Formula, Symmetry, Case, Method, Result, measured
Mg₂LuAs₂, No. 164, -, PBEsol, lowest optical phonon frequency at Γ (imaginary shown as negative) 122.8 cm^-1; average linear CTE at 300 K 13.28 ×10⁻⁶ K⁻¹; Grüneisen constant γ at 300 K 1.501; heat capacity at constant pressure (300 K) 119.70 J/(mol K); entropy (298.15 K) 171.35 J/(mol K), -
titanium monoselenide (TiSe), No. 187, -, r2SCAN, lowest optical phonon frequency at Γ (imaginary shown as negative) 254.3 cm^-1; average linear CTE at 300 K 9.668 ×10⁻⁶ K⁻¹; linear thermal expansion coefficient perpendicular to the c axis at 300 K 10.04 ×10⁻⁶ K⁻¹; linear thermal expansion coefficient parallel to the c axis at 300 K 8.914 ×10⁻⁶ K⁻¹; Grüneisen constant γ at 300 K 1.583; heat capacity at constant pressure (300 K) 46.46 J/(mol K), -
AgAl₃As₂Te₂, No. 115, -, r2SCAN, lowest optical phonon frequency at Γ (imaginary shown as negative) 33.93 cm^-1; average linear CTE at 300 K 5.880 ×10⁻⁶ K⁻¹; Grüneisen constant γ at 300 K 0.741; heat capacity at constant pressure (300 K) 183.52 J/(mol K); entropy (298.15 K) 272.96 J/(mol K), -
TaW₂Ru, No. 216, -, PET-OMAD-S (machine-learned potential), lowest optical phonon frequency at Γ (imaginary shown as negative) 132.8 cm^-1; average linear CTE at 300 K 6.257 ×10⁻⁶ K⁻¹; Grüneisen constant γ at 300 K 2.019; heat capacity at constant pressure (300 K) 96.64 J/(mol K); entropy (298.15 K) 141.12 J/(mol K), -
IrAl₂, No. 71, -, PBEsol, lowest optical phonon frequency at Γ (imaginary shown as negative) 173.6 cm^-1; average linear CTE at 300 K 8.653 ×10⁻⁶ K⁻¹; Grüneisen constant γ at 300 K 1.913; heat capacity at constant pressure (300 K) 67.44 J/(mol K); entropy (298.15 K) 80.94 J/(mol K), -
LaTi₂Si₂C, No. 123, -, PBEsol, lowest optical phonon frequency at Γ (imaginary shown as negative) 154.1 cm^-1; average linear CTE at 300 K 7.076 ×10⁻⁶ K⁻¹; Grüneisen constant γ at 300 K 1.356; heat capacity at constant pressure (300 K) 129.06 J/(mol K); entropy (298.15 K) 135.48 J/(mol K), -
TiSi2-type RuAl₂, -, -, PET-OMAD-S (machine-learned potential), lowest optical phonon frequency at Γ (imaginary shown as negative) 124.2 cm^-1; average linear CTE at 300 K 8.511 ×10⁻⁶ K⁻¹; Grüneisen constant γ at 300 K 1.609; heat capacity at constant pressure (300 K) 65.49 J/(mol K); entropy (298.15 K) 66.99 J/(mol K), "heat capacity 62.01 J/(mol K) (orthorhombic TiSi2 type, ceramic, 300 K, laser flash)"
RuRhGa₂, No. 123, -, PET-OMAD-S (machine-learned potential), lowest optical phonon frequency at Γ (imaginary shown as negative) 117.3 cm^-1; average linear CTE at 300 K 11.06 ×10⁻⁶ K⁻¹; linear thermal expansion coefficient perpendicular to the c axis at 300 K 11.16 ×10⁻⁶ K⁻¹; linear thermal expansion coefficient parallel to the c axis at 300 K 10.87 ×10⁻⁶ K⁻¹; Grüneisen constant γ at 300 K 2.276; heat capacity at constant pressure (300 K) 96.04 J/(mol K), -
ordered AlP₀.₆Sb₀.₄, No. 119, -, PBEsol, lowest optical phonon frequency at Γ (imaginary shown as negative) 54.20 cm^-1; average linear CTE at 300 K 2.673 ×10⁻⁶ K⁻¹; Grüneisen constant γ at 300 K 0.373; heat capacity at constant pressure (300 K) 43.36 J/(mol K); entropy (298.15 K) 54.12 J/(mol K), -
SnGeSi₂O₈, No. 65, -, r2SCAN, lowest optical phonon frequency at Γ (imaginary shown as negative) 170.7 cm^-1; average linear CTE at 300 K 4.366 ×10⁻⁶ K⁻¹; Grüneisen constant γ at 300 K 1.200; heat capacity at constant pressure (300 K) 193.3 J/(mol K); entropy (298.15 K) 141.8 J/(mol K), -
Ga₂AlPAs₂, No. 8, -, PBEsol, lowest optical phonon frequency at Γ (imaginary shown as negative) 82.13 cm^-1; average linear CTE at 300 K 4.539 ×10⁻⁶ K⁻¹; Grüneisen constant γ at 300 K 0.602; heat capacity at constant pressure (300 K) 134.70 J/(mol K); entropy (298.15 K) 176.58 J/(mol K), -
TiRhAl₂, No. 187, -, r2SCAN, lowest optical phonon frequency at Γ (imaginary shown as negative) 135.5 cm^-1; average linear CTE at 300 K 9.226 ×10⁻⁶ K⁻¹; linear thermal expansion coefficient perpendicular to the c axis at 300 K 11.20 ×10⁻⁶ K⁻¹; linear thermal expansion coefficient parallel to the c axis at 300 K 5.276 ×10⁻⁶ K⁻¹; Grüneisen constant γ at 300 K 1.526; heat capacity at constant pressure (300 K) 92.80 J/(mol K), -
Nb₃Sb, No. 223, 2 GPa, PET-OMAD-S (machine-learned potential), lowest optical phonon frequency at Γ (imaginary shown as negative) 110.2 cm^-1; average linear CTE at 300 K 7.830 ×10⁻⁶ K⁻¹; Grüneisen constant γ at 300 K 1.856; heat capacity at constant pressure (300 K) 95.72 J/(mol K); entropy (298.15 K) 129.64 J/(mol K), "Nb0.75Sb0.25 (alloy, Pm-3n) at ambient pressure: heat capacity 24.45 J/(mol K) (300 K, heat-pulse calorimetry)"
CuAu-ordered copper aluminium diselenide (CuAlSe2), -, -, PET-OMAD-S (machine-learned potential), lowest optical phonon frequency at Γ (imaginary shown as negative) 66.92 cm^-1; average linear CTE at 300 K 5.524 ×10⁻⁶ K⁻¹; Grüneisen constant γ at 300 K 0.653; heat capacity at constant pressure (300 K) 92.40 J/(mol K); entropy (298.15 K) 136.64 J/(mol K), -
InAl₂Sb₃, No. 31, -, PBEsol, lowest optical phonon frequency at Γ (imaginary shown as negative) 33.51 cm^-1; average linear CTE at 300 K 3.671 ×10⁻⁶ K⁻¹; Grüneisen constant γ at 300 K 0.440; heat capacity at constant pressure (300 K) 139.86 J/(mol K); entropy (298.15 K) 224.40 J/(mol K), -
Sr₃Se₂Te, No. 164, -, PET-OMAD-S (machine-learned potential), lowest optical phonon frequency at Γ (imaginary shown as negative) 70.67 cm^-1; average linear CTE at 300 K 19.02 ×10⁻⁶ K⁻¹; linear thermal expansion coefficient perpendicular to the c axis at 300 K 18.64 ×10⁻⁶ K⁻¹; linear thermal expansion coefficient parallel to the c axis at 300 K 19.79 ×10⁻⁶ K⁻¹; Grüneisen constant γ at 300 K 1.804; heat capacity at constant pressure (300 K) 150.54 J/(mol K), -
ordered Sn₀.₂₅Si₀.₇₅, No. 187, -, r2SCAN, lowest optical phonon frequency at Γ (imaginary shown as negative) 52.53 cm^-1; average linear CTE at 300 K 3.671 ×10⁻⁶ K⁻¹; linear thermal expansion coefficient perpendicular to the c axis at 300 K 3.583 ×10⁻⁶ K⁻¹; linear thermal expansion coefficient parallel to the c axis at 300 K 3.845 ×10⁻⁶ K⁻¹; Grüneisen constant γ at 300 K 0.553; heat capacity at constant pressure (300 K) 21.35 J/(mol K), -
Hf2MoCu, Fm-3m, -, r2SCAN, lowest optical phonon frequency at Γ (imaginary shown as negative) 145.6 cm^-1; average linear CTE at 300 K 7.846 ×10⁻⁶ K⁻¹; Grüneisen constant γ at 300 K 1.580; heat capacity at constant pressure (300 K) 98.96 J/(mol K); entropy (298.15 K) 150.88 J/(mol K), -
CaNbNO₂, No. 99, -, PBEsol, lowest optical phonon frequency at Γ (imaginary shown as negative) 126.6 cm^-1; average high-frequency dielectric constant 5.399; Grüneisen constant γ at 300 K 0.261; heat capacity at constant pressure (300 K) 97.75 J/(mol K); entropy (298.15 K) 108.90 J/(mol K); zero-frequency electronic refractive index (directional average) 2.324, -
MgAuIn, No. 216, -, PBEsol, lowest optical phonon frequency at Γ (imaginary shown as negative) 129.2 cm^-1; average linear CTE at 300 K 14.30 ×10⁻⁶ K⁻¹; Grüneisen constant γ at 300 K 1.729; heat capacity at constant pressure (300 K) 74.40 J/(mol K); entropy (298.15 K) 121.50 J/(mol K), -
PtGaGe, F-43m, -, PET-OMAD-S (machine-learned potential), lowest optical phonon frequency at Γ (imaginary shown as negative) 160.4 cm^-1; average linear CTE at 300 K 12.63 ×10⁻⁶ K⁻¹; Grüneisen constant γ at 300 K 1.964; heat capacity at constant pressure (300 K) 73.56 J/(mol K); entropy (298.15 K) 116.73 J/(mol K), -
GaAlTe3, R32, -, PBEsol, lowest optical phonon frequency at Γ (imaginary shown as negative) 48.43 cm^-1; average linear CTE at 300 K 13.03 ×10⁻⁶ K⁻¹; Grüneisen constant γ at 300 K 1.471; heat capacity at constant pressure (300 K) 122.50 J/(mol K); entropy (298.15 K) 207.55 J/(mol K), -
Au₂CdSiTe₄, No. 121, -, PBEsol, lowest optical phonon frequency at Γ (imaginary shown as negative) 18.37 cm^-1; average linear CTE at 300 K 4.325 ×10⁻⁶ K⁻¹; Grüneisen constant γ at 300 K 0.538; heat capacity at constant pressure (300 K) 192.08 J/(mol K); entropy (298.15 K) 375.68 J/(mol K), -
ordered Cd₀.₅Hg₀.₅S, No. 122, -, r2SCAN, lowest optical phonon frequency at Γ (imaginary shown as negative) 27.52 cm^-1; average linear CTE at 300 K 2.150 ×10⁻⁶ K⁻¹; Grüneisen constant γ at 300 K 0.256; heat capacity at constant pressure (300 K) 46.72 J/(mol K); entropy (298.15 K) 81.46 J/(mol K), -